| compound | symmetry | case | functional | remark | result | experimental value |
|---|---|---|---|---|---|---|
| Ca3SbBO3 | P63/mmc | Vac_O center | r2SCAN with HSE06 band edges | - | photoluminescence linewidth at 300 K for recombination of a conduction-band electron with the defect in charge state +1 0.67 eV | - |
| SrH2S2 | - | freestanding sheet, bilayer, one layer rotated by 180°, H directly above S | rVV10 | - | bilayer binding energy 0.221 J m⁻² | - |
| Nb5Rh4Pd | P4/mmm | - | DFT (r2SCAN) | - | incompressibility 229 GPa | - |
| BaMg5As4 | P-3m1 | H_i center, in the growth regime where the defect forms most readily | r2SCAN with HSE06 band edges | - | formation energy (EF = Eg/2) 1.28 eV | - |
| MnTiSe3 | C2/m | - | hybrid DFT (HSE06) | - | calculated band gap 0.58 eV | - |
| ZrTi2Nb6 | C2/m | - | DFT (r2SCAN) | - | volume dependence of the magnetic moment, ∂ln m/∂ln V 12.1 | - |
| MgCd2Se2S | Cmc21 | - | r2SCAN and r2SCAN+rVV10 | signs depend on the cell's orientation | lattice-mediated part of the Pockels coefficient r33 -0.67 pm/V; lattice-mediated part of the Pockels coefficient r42 0.41 pm/V; lattice-mediated part of the Pockels coefficient r23 0.37 pm/V; lattice-mediated part of the Pockels coefficient r13 0.35 pm/V; lattice-mediated part of the Pockels coefficient r51 0.25 pm/V | - |
| EuMgZn | P-62m | - | DFT (r2SCAN) | - | magnetization 1.20 T; P(EF) 26 % | - |
| Im-3m Li(111) on Pm-3m Pd3Sn(111) | - | - | r2SCAN+rVV10 | - | work of separation W_sep 2.14 J m⁻²; shortest interatomic distance across the interface 2.45 Å; Φ(film) − Φ(substrate) -1.83 eV | - |
| Sr2ZrTcO6 | P4/mmm | - | DFT (r2SCAN) | - | net magnetization 0.00 μB per atom | - |
| TaV3Ru6 | P21/m | - | DFT (r2SCAN) | - | Ta 5d orbital occupancy per atom 3.8; band center ε_5d − EF of occupied Ta states -2.99 eV; V 3d orbital occupancy per atom 3.8; band center ε_3d − EF of occupied V states -2.88 eV; Ru 4d orbital occupancy per atom 7.3; band center ε_4d − EF of occupied Ru states -3.20 eV | - |
| WCo2B4 | Immm | - | r2SCAN with the coupling to phonons | - | Sommerfeld constant γ from r2SCAN 4.12 mJ/(mol K²) | - |
| Sc4NiZnGa2 | R-3m | - | DFT (r2SCAN) | - | Sc 3d orbital occupancy per atom 1.9; band center ε_3d − EF of occupied Sc states -1.91 eV; Ni 3d orbital occupancy per atom 8.9; band center ε_3d − EF of occupied Ni states -1.93 eV; Zn 3d orbital occupancy per atom 9.9; band center ε_3d − EF of occupied Zn states -7.48 eV | - |
| SrZrF6 | Cmme | holes | HSE06 + spin-orbit coupling | - | Seebeck coefficient at 900 K and a carrier concentration of 1e+18 cm⁻³ 840 μV/K; Seebeck coefficient at 900 K and a carrier concentration of 1e+19 cm⁻³ 642 μV/K; Seebeck coefficient at 900 K and a carrier concentration of 1e+20 cm⁻³ 444 μV/K; Seebeck coefficient at 900 K and a carrier concentration of 1e+21 cm⁻³ 248 μV/K | - |
| Cmcm InBr(110) covered by P42/m PdS(110) | - | - | r2SCAN+rVV10 | - | work of separation W_sep 0.89 J m⁻²; shortest interatomic distance across the interface 2.56 Å; interfacial dipole energy 1.30 eV | - |
| La2NiAg | P21/m | - | DFT (r2SCAN) | - | electric field gradient (EFG) Vzz at nickel nuclei 4.07 ×10²¹ V/m²; EFG asymmetry (Ni) 0.35; magnitude of the Ni quadrupole coupling constant 15.9 MHz; position of the highest-frequency peak in the nickel NQR spectrum 8.13 MHz; electric field gradient (EFG) Vzz at silver nuclei 5.37 ×10²¹ V/m²; EFG asymmetry (Ag) 0.46 | - |
| C28H30MnN4O8 | P-1 | - | r2SCAN+rVV10 | - | net magnetization 0.07 μB per atom | - |
| Ag2In2Se3S | C2 | - | hybrid DFT (HSE06) | - | calculated smallest direct band-gap energy Eg,dir 1.17 eV | - |
| Al7P2As3Sb2 | R3m | - | DFT-PBEsol | - | lowest zone-centre optic mode frequency (negative when imaginary) 35.03 cm^-1 | - |
| Cd3HgS2Se2 | R3m | - | DFT (LDA) | doubtful: it includes the strain energy of another functional's geometry | E_f -0.48 eV/atom | - |
| Rb2CuBr3 | Pnma | (001) surface, ending in Rb over Br, from the bulk band edges | hybrid DFT (HSE06) | - | surface EA 0.47 eV | - |
| Gd4BiSbN4 | P4/mmm | - | HISS | - | volume per atom 22.0 Å³ per atom | - |
| arsenous iodide | R-3 | calculated at 300 K | r2SCAN+rVV10 | - | lattice contribution to the thermal conductivity 0.59 W/mK; phonon thermal conductivity of the isotopically pure crystal 0.59 W/mK; κ_lat (grain size 100 nm) 0.52 W/mK; phononic thermal diffusivity 0.55 mm²/s; heat capacity at constant volume (Cv) 1.08 MJ/(m³ K); Cv-weighted anharmonic phonon linewidth as % of frequency 3.6 | - |
| TaNb2Fe | I4/mmm | - | DFT (r2SCAN) | - | unscreened plasma frequency 4.96 eV; √⟨v_F²⟩ 4.65 ×10⁵ m/s; ρ0λ product 10.2 ×10⁻¹⁶ Ω m²; ħω_p,min 3.64 eV; maximum plasma energy ħω_p 5.50 eV; figure of merit ρλ along the optimal transport axis 8.34 ×10⁻¹⁶ Ω m² | - |
| ZrVSe4 | P21 | - | DFT-PBEsol | - | E_f -0.86 eV/atom | - |
| SrY5In6 | Immm | - | DFT (r2SCAN) | - | reflectance (λ = 450 nm) 62 %; reflectance (λ = 550 nm) 61 %; reflectance (λ = 633 nm) 58 %; reflectance (λ = 650 nm) 58 % | - |
| Co2NiN | C2221 | - | DFT (r2SCAN) | - | volume per atom 9.7 Å³ per atom | - |
| ZrTiSe4 | P2/m | [010] axis strained uniaxially by -3% | r2SCAN+D3(BJ) | - | volume per atom 23.3 Å³ per atom | unstrained ZrTiSe4 (P2/m): volume 23.13 Å³/atom (diffraction) |
| GeSeS | P-4m2 | SL with (m, n) = (2, 2) | PET-OMat-S+D3(BJ) (machine-learned potential) | - | volume per atom 23.2 Å³ per atom | - |
| TlBaZnBr5 | C2/c | - | r2SCAN+rVV10 | - | calculated min. direct gap (incl. SOC) 4.05 eV | - |
| Fm-3m GeTe(100) covered by I-42m Ag2BaGeS4(001) | - | - | r2SCAN+rVV10 | - | work of separation W_sep 0.35 J m⁻²; shortest interatomic distance across the interface 3.00 Å; interfacial dipole energy 0.28 eV | - |
| SrBiAuSe3 | P21/m | - | r2SCAN+rVV10 | - | Im ε_inter at ħω = 3 eV 13; Im ε_inter at ħω = 5 eV 7.6 | - |